Calculated properties

- gamma-MoC [P-6m2], +1% biaxial strain in the (10-10) plane: PBEsol+DMFT electronic specific heat coefficient 1.042 mJ/(mol K²) [observed: unstrained MoC (phase not stated): Sommerfeld coefficient 4.4 mJ/(mol K²) (nearly stoichiometric, composition closest to 1:1)]
- rhombohedral TiNiF₆ [R3̄, #148]: r2SCAN+U vibrational entropy at 50 K 10.4 J/(mol K), vibrational entropy at 100 K 44.8 J/(mol K), vibrational entropy at 200 K 117.6 J/(mol K), vibrational entropy at 298 K 177.6 J/(mol K), vibrational entropy at 600 K 301.6 J/(mol K), vibrational entropy at 1000 K 400.0 J/(mol K)
- monoclinic Bi₂RhCa₂ [C2/m, #12]: r2SCAN+rVV10 E_hull 71 meV/atom, atomization energy per atom 3.80 eV/atom, D(EF) 0.58 per eV per atom, γ_band 6.80 mJ/(mol K²), density 7.51 g cm⁻³, formation enthalpy with spin-orbit coupling -0.699 eV/atom
- tetragonal NiMgP [P4/nmm, #129]: PET-OMAD-S (machine-learned potential) entropy at 298.15 K 80.91 J/(mol K)
- tetragonal SnPd₅Li₂ [I4/mmm, #139]: DFT (r2SCAN) E_hull 25 meV/atom, atomization energy per atom 3.84 eV/atom, D(EF) 0.32 per eV per atom, γ_band 6.08 mJ/(mol K²), density 9.18 g cm⁻³, formation enthalpy with spin-orbit coupling -0.468 eV/atom
- tetragonal PdTi₂Ge₂ [P4/mbm, #127]: DFT (r2SCAN) E_hull 78 meV/atom, atomization energy per atom 4.87 eV/atom, D(EF) 0.64 per eV per atom, γ_band 7.55 mJ/(mol K²), density 7.34 g cm⁻³
- 1T-TiSe₂: r2SCAN+rVV10 E_hull 0.0 meV/atom, atomization energy per atom 4.74 eV/atom, D(EF) 0.18 per eV per atom, γ_band 1.26 mJ/(mol K²), density 5.17 g cm⁻³ [observed: cohesive energy 4.49 eV per atom (heats of formation), density 5.26 g/cm³ (hexagonal)]
- L12 Pt₃V, (001)-plane biaxial strain: +3%, cell clamped out of plane: PBEsol+DMFT electronic specific heat coefficient 46.16 mJ/(mol K²)
- tetragonal InCu₅Ge [P4/mmm, #123]: DFT (r2SCAN) E_hull 92 meV/atom, atomization energy per atom 3.60 eV/atom, D(EF) 0.31 per eV per atom, γ_band 5.04 mJ/(mol K²), density 8.41 g cm⁻³
- orthorhombic PtYbGe [Pnma, #62]: DFT (r2SCAN) E_hull 6 meV/atom, atomization energy per atom 4.96 eV/atom, D(EF) 0.96 per eV per atom, γ_band 6.78 mJ/(mol K²), density 12.77 g cm⁻³, formation enthalpy with spin-orbit coupling -1.112 eV/atom [observed: Sommerfeld coefficient 209.1 mJ/(mol K²) (in the ferromagnetic state, from the specific heat, on a single crystal)]
- monoclinic Sn₃Pd₄Mg₂ [C2/m, #12]: DFT (r2SCAN) E_hull 22 meV/atom, atomization energy per atom 3.88 eV/atom, D(EF) 0.34 per eV per atom, γ_band 7.29 mJ/(mol K²), density 8.33 g cm⁻³, formation enthalpy with spin-orbit coupling -0.582 eV/atom
- monoclinic RhMg₂Si₂ [C2/m, #12]: DFT (r2SCAN) E_hull 11 meV/atom, atomization energy per atom 4.14 eV/atom, D(EF) 0.26 per eV per atom, γ_band 3.10 mJ/(mol K²), density 4.14 g cm⁻³
- cubic Rh₂TaMg [Fm3̄m, #225]: DFT (r2SCAN) E_hull 24 meV/atom, atomization energy per atom 5.74 eV/atom, D(EF) 0.72 per eV per atom, γ_band 6.80 mJ/(mol K²), density 11.2 g cm⁻³, formation enthalpy with spin-orbit coupling -0.609 eV/atom
- Ti2Pd2GaBi [I-42d]: DFT (r2SCAN) vibrational entropy at 50 K 19.8 J/(mol K), vibrational entropy at 100 K 67.2 J/(mol K), vibrational entropy at 200 K 147.6 J/(mol K), vibrational entropy at 298 K 202.2 J/(mol K), vibrational entropy at 600 K 303.6 J/(mol K), vibrational entropy at 1000 K 379.2 J/(mol K)
- Zr2FeRu [P4/mmm]: DFT (r2SCAN) E_hull 60 meV/atom, atomization energy per atom 5.96 eV/atom, D(EF) 0.36 per eV per atom, γ_band 3.44 mJ/(mol K²), density 8.40 g cm⁻³
- tetragonal RuTa₂Hf₂ [I4/mmm, #139]: DFT (r2SCAN) E_hull 71 meV/atom, atomization energy per atom 7.27 eV/atom, D(EF) 1.05 per eV per atom, γ_band 12.30 mJ/(mol K²), density 14.9 g cm⁻³, formation enthalpy with spin-orbit coupling -0.283 eV/atom
- tetragonal Au₄Nb [I4/m, #87]: PBEsol+DMFT electronic specific heat coefficient 15.260 mJ/(mol K²)
- rhombohedral Ga₃In₂ [R3̄m, #166]: DFT (r2SCAN) E_hull 77 meV/atom, atomization energy per atom 2.59 eV/atom, D(EF) 0.35 per eV per atom, γ_band 4.10 mJ/(mol K²), density 6.69 g cm⁻³
- triclinic V₂S₃ [P1̄, #2]: DFT (r2SCAN) Cv (T = 50 K) 17.0 J/(mol K), Cv (T = 100 K) 53.5 J/(mol K), Cv (T = 200 K) 96.0 J/(mol K), Cv (T = 298 K) 110.0 J/(mol K), Cv (T = 600 K) 121.0 J/(mol K), Cv (T = 1000 K) 123.5 J/(mol K)
- orthorhombic GaAg₃Y₂ [Pmm2, #25]: DFT (r2SCAN) E_hull 48 meV/atom, atomization energy per atom 3.68 eV/atom, D(EF) 0.50 per eV per atom, γ_band 7.02 mJ/(mol K²), density 7.34 g cm⁻³
- tetragonal Al₄InBa₂Ge₃ [P4̄m2, #115]: DFT (r2SCAN) E_hull 130 meV/atom, atomization energy per atom 3.59 eV/atom, D(EF) 0.34 per eV per atom, γ_band 8.1 mJ/(mol K²), density 4.95 g cm⁻³
- monoclinic TaS₃ [C2/m, #12]: r2SCAN+rVV10 Cv (T = 50 K) 15.6 J/(mol K), Cv (T = 100 K) 42.0 J/(mol K), Cv (T = 200 K) 74.8 J/(mol K), Cv (T = 298 K) 86.8 J/(mol K), Cv (T = 600 K) 96.4 J/(mol K), Cv (T = 1000 K) 98.4 J/(mol K)
- YCoGa [P-62m]: DFT (r2SCAN) E_hull 152 meV/atom, atomization energy per atom 4.25 eV/atom, D(EF) 0.65 per eV per atom, γ_band 4.59 mJ/(mol K²), density 6.76 g cm⁻³
- cubic antiperovskite BiSr₃N: r2SCAN, harmonic edge wavenumber ratio ν_high/ν_low for the first gap in the r2SCAN lattice vibration spectrum (1 in the absence of a gap) 1.1, vibrational zero-point energy at the r²SCAN level 26.4 meV/atom, r²SCAN-calculated S_vib at 298 K 202.5 J/(mol K), frequency of the octahedral tilting phonon from r2SCAN (imaginary values given as negative) 39 cm⁻¹
- orthorhombic Ga₇Ni₂Y₃ [Cmmm, #65]: PBEsol+DMFT at 600 K with a fixed double counting spectral weight on magnetic ions normalised to the total at the poorer edge of the DMFT energy gap, assigned 0 if there is no gap or a broad band sets it 0.00 %, electronic heat capacity coefficient by DMFT 14.8 mJ/(mol K²)
- Cs2Nb3O5Cl7 [C2/c]: r2SCAN+rVV10 vibrational entropy at 50 K 85 J/(mol K), vibrational entropy at 100 K 206 J/(mol K), vibrational entropy at 200 K 400 J/(mol K), vibrational entropy at 298 K 539 J/(mol K), vibrational entropy at 600 K 811 J/(mol K), vibrational entropy at 1000 K 1022 J/(mol K)
- ZrCo6Sn6 [P6/mmm]: DFT (r2SCAN) E_hull 125 meV/atom, atomization energy per atom 4.12 eV/atom, D(EF) 0.34 per eV per atom, γ_band 10.4 mJ/(mol K²), density 9.06 g cm⁻³, formation enthalpy with spin-orbit coupling 0.005 eV/atom
- tetragonal Au₂Nb₅ [I4/mmm, #139]: DFT (r2SCAN) E_hull 32 meV/atom, atomization energy per atom 5.69 eV/atom, D(EF) 0.92 per eV per atom, γ_band 15.12 mJ/(mol K²), density 11.4 g cm⁻³, formation enthalpy with spin-orbit coupling -0.131 eV/atom
- trigonal AlInSb₂ [P3m1, #156]: PET-OMAD-S (machine-learned potential) entropy at 298.15 K 157.36 J/(mol K)
- trigonal Ag₃CaSr₂ [P3̄m1, #164]: DFT (r2SCAN) E_hull 63 meV/atom, atomization energy per atom 2.61 eV/atom, D(EF) 0.80 per eV per atom, γ_band 11.34 mJ/(mol K²), density 5.30 g cm⁻³
- orthorhombic Al₅Pd₃Ca₂ [Ibam, #72]: DFT (r2SCAN) E_hull 63 meV/atom, atomization energy per atom 4.15 eV/atom, D(EF) 0.41 per eV per atom, γ_band 9.7 mJ/(mol K²), density 4.71 g cm⁻³
- amorphous Zn50Ge26In13Sn11 oxide: r2SCAN+rVV10 (remark: a learned potential made the glass) S_vib(300 K) 2.59 k_B per atom, zero-point vibrational energy 65.9 meV/atom